Calculated properties

Calculations on Sn$_4$PbMgS$_6$ (P2/m, no. 10) with GGA-PBEsol yield a mean distance from S to its 6 nearest neighbours of 2.853 Å.

Calculations on V2MnRu3 (P4/mmm) with r²SCAN yield a log moment slope with log volume of 0.45 and a hydrostatic bulk modulus of 219 GPa.

In experiments on Pr2CuO4 (T' structure, body-centred tetragonal, I4/mmm), the highest zone-centre phonon is 505 cm⁻¹ (300 K, infrared reflectance). Calculations on Pr2CuO4 (Cmce) with r²SCAN (remark: without LO-TO splitting) yield a top optical phonon of 687 cm⁻¹.

Calculations on NpKI$_6$ (C2/m, no. 12) with r²SCAN+rVV10 yield a hole density of states mass of 2.6 m_e, an effective density of valence states at 300 K of 1.1e+20 per cm³ and a distance to the next valence band of its spin of 0.07 eV.

Calculations on a (001) slab of Pt$_5$RhTa$_6$ (Immm, no. 71) (11.8 Å thick film) with SCAN+rVV10 yield a density of states within about 0.2 eV of the Fermi level of 0.787 states/eV per atom.

With GGA-PBEsol, we obtain for VHfTaC3 (P-3m1) a lowest optical phonon at the zone centre (negative if imaginary) of 77.68 cm⁻¹.

Calculations on a (103) slab of GeSb$_4$S$_7$ (P2$_1$/m, no. 11) (top layer S, then S, a half layer of Ge$_2$S$_2$, Sb, Sb, S, Sb and S, from the bulk band edges) with r²SCAN+rVV10 yield a surface electron affinity of 4.36 eV.

With r²SCAN+rVV10, we obtain for Bi$_3$InPd$_4$Sr$_2$ (P$\bar{4}$m2, no. 115) an interband ε2 (3 eV) of 7.6 and an interband ε2 (5 eV) of 6.8.

With r²SCAN, we obtain for Ti$_6$N (P$\bar{3}$1m, no. 162) a mean Bader charge (Ti) of 0.33 e and a mean Bader charge (N) of -1.95 e.

When Nb3Br8 (β, R-3m) is measured, the density is 5.404 g/cm³ (X-ray density). With r²SCAN+rVV10, we obtain for α-Nb$_3$Br$_8$ a shear modulus of 18.6 GPa, a Young's modulus of 46.9 GPa, a Poisson ratio of 0.26, a density of 5.37 g/cm³, a hydrostatic bulk modulus of 26.7 GPa and a universal anisotropy index of 4.2.

Calculations on SnCaF$_6$ (R$\bar{3}$, no. 148) with HSE yield a calculated least direct gap of 8.13 eV.

Calculations on Mg$_2$C (Fm$\bar{3}$m, no. 225) with r²SCAN + spin-orbit coupling (remark: The undoped crystal's own electrons and holes change the coefficient by 10 μV/K or more up to 10¹⁸ per cm³ at 900 K, and the second set's often at heavier doping and lower temperature too. Those values hang on the gap, and on giving electrons and holes the same relaxation time. r2SCAN usually makes a gap too narrow. HSE06 gives these bands a gap of 1.39 eV) yield a undoped Seebeck coefficient (600 K) of -490 μV/K and a undoped Seebeck coefficient (900 K) of -321 μV/K.

Calculations on WAs$_2$O$_8$ (C2/m, no. 12) with r²SCAN+rVV10 yield an energy of formation of -1.58 eV per atom.

Calculations on CoMg$_2$Ge$_2$ (C2/m, no. 12) with r²SCAN yield an elastic constant (C11) of 138 GPa, an elastic constant (C12) of 41.8 GPa, an elastic constant (C13) of 57.3 GPa, an elastic constant (C22) of 158 GPa, an elastic constant (C23) of 39.0 GPa and an elastic constant (C33) of 148 GPa.

Calculations on Ni4Sb (Imma) with r²SCAN yield a net moment of 0.32 μB per atom.

With r²SCAN+rVV10, we obtain for C12H12Cl2N2O4S (P-1) a mean electron mass of 8.60 electron masses.

With r²SCAN, we obtain for Sc6Rh2Al (Immm) a states at the Fermi level per eV per atom of its element (Sc 3d) of 1.05, a states at the Fermi level per eV per atom of its element (Rh 4d) of 0.17 and a states at the Fermi level per eV per atom of its element (Al 3p) of 0.36.

With r²SCAN, we obtain for TaSiP (P4/nmm, no. 129) (remark: metallic, and in good metals electrons carry most of the heat) an electronic thermal conductivity by Wiedemann Franz at 300 K of 17 W/(m K), a bulk over shear modulus of 1.58, a longitudinal sound speed of 6.23 km/s, a transverse sound speed of 3.65 km/s, a mean sound speed of 4.05 km/s, a Debye temperature of 488 K and a minimum lattice thermal conductivity of 1.2 W/(m K).

Calculations on Be$_2$RbP$_3$O$_{10}$ (C2/c, no. 15) (at 600 kelvin) with r²SCAN yield a lattice thermal conductivity (a) of 2.1 W/(m K), a lattice thermal conductivity (b) of 1.5 W/(m K) and a lattice thermal conductivity (c) of 1.3 W/(m K).

With r²SCAN+rVV10, we obtain for ZrMnSe$_4$ (C2/m, no. 12) (at 300 kelvin) a median speed (heat carriers along the worst direction) of 1.2 km/s and a median lifetime (heat carriers along the worst direction) of 40 ps.

With r²SCAN+rVV10, we obtain for C$_{16}$H$_{18}$Cl$_2$O$_2$Sn (P$\bar{1}$, no. 2) a calculated least direct gap of 3.60 eV and a calculated band gap with spin-orbit coupling of 3.52 eV.

Calculations on AlFeCa$_2$AsO$_3$ (P4/nmm, no. 129) with r²SCAN yield a states at the Fermi level of 0.092 per eV per atom.

Calculations on Ni$_2$MgPuAs$_2$ (P$\bar{3}$m1, no. 164) with r²SCAN yield a calculated band gap of 0.00 eV.

Calculations on Cu$_3$F$_8$ (P2$_1$/c, no. 14) with r²SCAN yield a bulk modulus of 43 GPa.

Calculations on CuN$_4$S$_4$Cl$_2$ (Pnma, no. 62) with r²SCAN+rVV10 yield a mean spins with what they induce (Cu) of 1 μB.

Calculations on Zn2Sn2SbP3 (C2) with r²SCAN, of the electrons alone, at long wavelengths yield a birefringence of 0.205 and a refractive index of 3.528.

Calculations on Cd$_2$ZnMgTe$_3$Se (Cm, no. 8) with r²SCAN (remark: doubtful) yield a static permittivity of 9.8.

Calculations on W$_2$HfS$_6$ (P$\bar{3}$1m, no. 162) with r²SCAN+D3(BJ) (remark: without LO-TO splitting) yield a top optical phonon of 377 cm⁻¹.

Calculations on Al$_2$InIr$_3$ (P4/mmm, no. 123) with r²SCAN yield a states at the Fermi level per eV per atom of its element (Ir 5d) of 0.41, a states at the Fermi level per eV per atom of its element (In 5s) of 0.011, a states at the Fermi level per eV per atom of its element (In 5p) of 0.13 and a states at the Fermi level per eV per atom of its element (Al 3p) of 0.095.

Calculations on Mn6Te5S (R3) (+1.6% uniaxial strain along [11-20]) with r²SCAN yield a largest spin moment on one atom of 4.405 μB, an energy relative to the unstrained cell of 1.248 meV/atom and a uniaxial stress, positive in tension of 1.075 GPa.

Calculations on Na2AgAs (Cmcm) with r²SCAN shifted to the HSE06 gap yield a refractive index at 589 nm (along a) of 3.22, a refractive index at 589 nm (along b) of 4.40 and a refractive index at 589 nm (along c) of 3.20.

Experimentally, MgB2 (P6/mmm) has a formation enthalpy of -51.5 kJ/mol (calorimetry). Calculations on AlB2-type MgB$_2$ with r²SCAN-L yield an energy of formation of -0.19 eV per atom.